Computed values

Be2Zn3Se5 (R3m) by MACE-MPA-0 (machine-learned potential) -> E_f -0.71 eV/atom
LaInPo (P4/nmm) by DFT-PBEsol -> E_f -0.85 eV/atom
CoPtSi (P63/mmc) by SevenNet-l3i5 (machine-learned potential) -> E_f -0.47 eV/atom
MgBe2Al2N4 (P-3m1) by DFT-HSE06 -> E_f -1.21 eV/atom
Nb5Si3 (I4/mcm) by SCAN -> E_f -0.71 eV/atom [observed: formation enthalpy -116 kcal/mol, or -0.6288 eV/atom (298 K)]
LaRe2As5 (P-1), no spin by r2SCAN+rVV10 -> E_f -0.53 eV/atom
orthorhombic LaFeO3 by r2SCANh -> E_f -2.88 eV/atom [observed: formation enthalpy -1351 kJ/mol (compiled experimental thermochemistry)]
La2Mo2O9 (P1) by DFT-r2SCAN -> E_f -2.87 eV/atom
Ba4SbP (Cmcm) by DFT-PBEsol -> E_f -0.83 eV/atom
NaH2AsO4·H2O (P21/m) by r2SCAN+rVV10 -> E_f -1.36 eV/atom
C8H4BrNO3 (Pna21) by r2SCAN+rVV10 -> E_f -0.35 eV/atom
CrNb2O6 (P42/mnm) by r2SCAN+U -> E_f -2.80 eV/atom
Nb4Cr2Al3C3 (C2/c) by DFT-r2SCAN -> E_f -0.41 eV/atom
Ta2Sn2C (P-3m1) by DFT-r2SCAN -> E_f -0.22 eV/atom
Mg2Al (P63/mmc) by RPA@r2SCAN -> E_f 0.03 eV/atom
Ba9BiAs2O3 (P-3m1) by DFT-r2SCAN -> E_f -1.70 eV/atom
AgAu7Al2 (I4/mmm) by DFT-r2SCAN -> E_f -0.21 eV/atom
C7H4ClFO (P21/c) by r2SCAN+rVV10 -> E_f -0.32 eV/atom
TiWAl (I4mm) by optB88-vdW -> E_f -0.15 eV/atom
Ti2NbAs2 (P4/mbm) by DFT-r2SCAN -> E_f -0.83 eV/atom
CsKRbIrH6 (F-43m) by DFT-PBEsol -> E_f -0.38 eV/atom
Ce2Ga2IBr (P3m1) by r2SCAN+rVV10 -> E_f -1.31 eV/atom
Fr2LiRh3F12 (R-3m) by DFT-r2SCAN -> E_f -2.28 eV/atom
BaCoTe3 (P63/mmc) by DFT-r2SCAN -> E_f -0.71 eV/atom
TaNi (P4/nmm) by DFT-r2SCAN -> E_f -0.24 eV/atom
Zr3VC2N2 (P-6m2) by rev-vdW-DF2 -> E_f -1.28 eV/atom
GaAl4PSb4 (Imm2) by PET-MAD-S 1.6 (machine-learned potential) -> E_f -0.29 eV/atom
NaSrGd2Y3O5Cl6 (Cm) by DFT-HSE06 -> E_f -2.90 eV/atom
MgZn2As2 (P-3m1) by B3LYP -> E_f -0.42 eV/atom
BaMn2P2 (I4/mmm) by vdW-DF2 -> E_f -0.81 eV/atom
Hf2N2O (C2/m) by vdW-DF-cx (remark: doubtful: it includes the strain energy of another functional's geometry) -> E_f -2.36 eV/atom
Zr3ZnP (Cmcm) by PET-MAD-S 1.6 (machine-learned potential) (remark: doubtful: it relaxed to a cell whose proportions differ from the given one's by over 8%) -> E_f -0.75 eV/atom